Computed values

When Al2 As2 Ga1 Sb1 [I4̄m2] is calculated with r²SCAN, the cell length a is 4.132 angstrom, the unit-cell edge length c is 17.55 angstrom, the calculated density is 4.382 g/cm3 and the ⟨dNN⟩ is 2.508 angstrom.
When Ga replacing Al (Ga_Al) in Cu2Sb-type MnAlGe [P4/nmm] (1/8 substitution) is calculated with r²SCAN, the cell length a is 3.867 angstrom, the unit-cell edge length c is 5.964 angstrom, the mean distance between the dopant and its 9 nearest neighbours is 2.671 angstrom and the relative variation of the volume per atom is 0.276 %.
When As4 S3 Se2 [C2/c] (-3.6% axial strain in the [100] direction) is calculated with r²SCAN+D3(BJ), the cell length a is 9.629 angstrom, the unit cell dimension b is 11.16 angstrom, the unit-cell edge length c is 8.823 angstrom, the calculated density is 4.108 g/cm3, the ⟨dNN⟩ is 2.298 angstrom and the d_min(Se–first shell) is 2.352 angstrom.
We ran GGA-PBEsol on Co1 Ni8 [I4/mmm] and found that its cell length a is 7.345 angstrom and its unit-cell edge length c is 3.463 angstrom.
Experiment gives unstrained V3Sn (A15, Pm-3n) a = 4.984 Å. When A15 V₃Sn (-1% isotropic strain within the (111) plane) is calculated with r²SCAN, the cell length a is 4.930 angstrom, the calculated density is 7.530 g/cm3, the ⟨dNN⟩ is 2.538 angstrom, the d_min(V–first shell) is 2.466 angstrom, the maximum distance from V to its first-shell neighbors is 3.083 angstrom and the (111) out-of-plane strain is 1.647 %.
When CrNi3Al2 [Cmmm] (spins parallel) is calculated with GGA-PBEsol, the cell length a is 4.058 angstrom, the unit cell dimension b is 12.19 angstrom, the unit-cell edge length c is 2.843 angstrom, the calculated density is 6.662 g/cm3 and the ⟨dNN⟩ is 2.465 angstrom.
We ran r²SCAN on RhInBi [F-43m] and found that its cell length a is 6.491 angstrom, its calculated density is 10.36 g/cm3, its ⟨dNN⟩ is 2.811 angstrom and its minimum interatomic distance is 2.811 angstrom.
We ran HSE on N substituting for S in a sheet of Ga2SeS (1 in 8) and found that its cell length a is 3.669 angstrom, its unit cell dimension b is 6.347 angstrom, its thickness d from the bottommost to the topmost atom is 4.850 angstrom, its mean distance between the dopant and its 3 nearest neighbours is 1.941 angstrom and its relative variation of the area per atom is -1.523 %.
When B6 Cl1 K3 O10 (R3m) is measured, a = 10.075, c = 8.864 Å (296 K, diffraction). When B6 Cl1 K3 O10 [R3m] is calculated with SCAN, the cell length a is 10.041 angstrom and the unit-cell edge length c is 8.824 angstrom.
We ran r²SCAN+D3(BJ) on PtNb2S6 [C2/m] and found that its cell length a is 11.84 angstrom, its unit cell dimension b is 3.271 angstrom, its unit-cell edge length c is 9.916 angstrom, its calculated density is 5.506 g/cm3, its ⟨dNN⟩ is 2.396 angstrom and its interaxial angle β in the conventional cell is 115.8 °.
When Al4 As1 N2 P1 [R3m] is calculated with r²SCAN, the cell length a is 3.487 angstrom, the unit-cell edge length c is 35.21 angstrom, the calculated density is 3.250 g/cm3, the ⟨dNN⟩ is 2.037 angstrom, the d_min(N–first shell) is 1.886 angstrom and the maximum distance from N to its first-shell neighbors is 2.080 angstrom.
When La1 P2 Pd1 Rh1 [P4/nmm] is calculated with r²SCAN, the cell length a is 4.274 angstrom, the unit-cell edge length c is 9.562 angstrom, the calculated density is 7.798 g/cm3, the ⟨dNN⟩ is 2.568 angstrom and the minimum interatomic distance is 2.362 angstrom.
When Hg3S2Se [Cm] is calculated with r²SCAN, the cell length a is 7.361 angstrom, the unit cell dimension b is 12.76 angstrom and the unit-cell edge length c is 6.946 angstrom.
We ran r²SCAN on Sb substituting for Sn (next to 1 Si and 3 Sn) in Si7Ge3Sn4 [P1] (1 in 8) and found that its cell length a is 4.090 angstrom, its unit cell dimension b is 5.680 angstrom, its unit-cell edge length c is 15.09 angstrom, its mean distance between the dopant and its 4 nearest neighbours is 2.770 angstrom and its relative variation of the volume per atom is 0.065 %.
Experimentally, Ir1 Se2 (Pnma) has a = 20.94, b = 3.74, c = 5.93 Å (diffraction, on the paper's own axes). We ran GGA-PBE on Ir1 Se2 [Pnma] and found that its cell length a is 21.245 angstrom, its unit cell dimension b is 3.800 angstrom and its unit-cell edge length c is 6.015 angstrom.
When MoO3 (Pnma) is measured, a = 13.86, b = 3.697, c = 3.962 Å (diffraction, on the paper's own axes). When molybdite (MoO₃) is calculated with r²SCAN+D3 (remark: D3 may have made this false), the cell length a is 13.953 angstrom, the unit cell dimension b is 3.675 angstrom and the unit-cell edge length c is 3.912 angstrom.
When Al2 Cu4 Sc1 Zn1 [P4/mmm] is calculated with r²SCAN (remark: doubtful: the k-mesh, or the interpolation on it, may be too coarse), the cell length a is 4.152 angstrom and the unit-cell edge length c is 6.415 angstrom.
We ran r²SCAN on Bi replacing Pd (Bi_Pd) in O6 Pd1 Pt2 Sr1 [Cmmm] (1/4 substitution) and found that its cell length a is 7.385 angstrom, its unit cell dimension b is 10.51 angstrom, its unit-cell edge length c is 3.259 angstrom, its mean distance between the dopant and its 4 nearest neighbours is 2.208 angstrom and its relative variation of the volume per atom is 2.709 %.
As measured, Ge1 O4 Zn2 (R-3) has a = 14.22, c = 9.48 Å. When Ge1 O4 Zn2 [R3̄] is calculated with optB86b-vdW, the cell length a is 14.322 angstrom and the unit-cell edge length c is 9.575 angstrom.
We ran r²SCAN on Hf4 Mg1 N5 [I4/m] (+0.75% axial strain in the [001] direction) and found that its cell length a is 7.083 angstrom, its unit-cell edge length c is 4.503 angstrom, its calculated density is 11.88 g/cm3, its ⟨dNN⟩ is 2.221 angstrom, its d_min(Mg–first shell) is 2.219 angstrom and its maximum distance from Mg to its first-shell neighbors is 2.252 angstrom.
When As replacing Te (As_Te) (site 1 of 3) in Pb3 Se1 Sn1 Te3 [R3m] (1/12 substitution) is calculated with r²SCAN, the cell length a is 4.481 angstrom, the unit-cell edge length c is 44.61 angstrom, the mean distance between the dopant and its 6 nearest neighbours is 3.041 angstrom and the relative variation of the volume per atom is -1.560 %.
When Be1 Te4 Zn3 [I4̄2m] (+1% isotropic strain within the (001) plane) is calculated with r²SCAN, the cell length a is 6.062 angstrom, the unit-cell edge length c is 11.86 angstrom, the calculated density is 5.455 g/cm3, the ⟨dNN⟩ is 2.542 angstrom, the d_min(Te–first shell) is 2.477 angstrom and the maximum distance from Te to its first-shell neighbors is 2.666 angstrom.
We ran r²SCAN on In1 La3 Ru1 [P6₃/mmc] and found that its cell length a is 7.629 angstrom, its unit-cell edge length c is 5.978 angstrom, its calculated density is 6.971 g/cm3, its ⟨dNN⟩ is 2.966 angstrom and its minimum interatomic distance is 2.803 angstrom.